{"compound": "Ca1 Ni2 Y1", "space_group": "P4/mmm", "method": "r²SCAN", "ΔHf [eV/atom]": -0.15}
{"compound": "N6 Nb5 Ta1", "space_group": "P-6", "method": "OFR2", "ΔHf [eV/atom]": -1.41}
{"compound": "La1 Ru1 Sn2", "space_group": "Cmcm", "method": "r²SCAN", "ΔHf [eV/atom]": -0.58}
{"compound": "Cd1 S6 Zn5", "space_group": "R3m", "method": "PBEsol", "ΔHf [eV/atom]": -0.78}
{"compound": "LiCr2NbVO8", "space_group": "Cc", "method": "r2SCAN+U", "ΔHf [eV/atom]": -2.48}
{"compound": "L21 Co2TiSi", "experiment": "formation enthalpy -245 kJ/mol (at 298 K, by direct synthesis calorimetry)", "method": "r²SCAN", "ΔHf [eV/atom]": -0.69}
{"compound": "W2Ru6AlGa3", "space_group": "I4mm", "method": "LDA", "remark": "doubtful: it includes the strain energy of another functional's geometry", "ΔHf [eV/atom]": -0.30}
{"compound": "Bi1 K2 Np1 O6", "space_group": "Fm-3m", "method": "r²SCAN", "ΔHf [eV/atom]": -2.20}
{"compound": "Lu1 O2 Sc1 Y6", "space_group": "Fm-3m", "method": "OFR2", "ΔHf [eV/atom]": -1.15}
{"compound": "As1 Fe1 O1 Si1", "space_group": "P4mm", "method": "PBEsol", "remark": "not the ground state", "ΔHf [eV/atom]": -0.16}
{"compound": "Ag3 Au1 Te2", "space_group": "R32", "method": "r²SCAN", "ΔHf [eV/atom]": -0.04}
{"compound": "As3 Sc1 Se6", "space_group": "P-1", "method": "r2SCAN+rVV10", "ΔHf [eV/atom]": -0.58}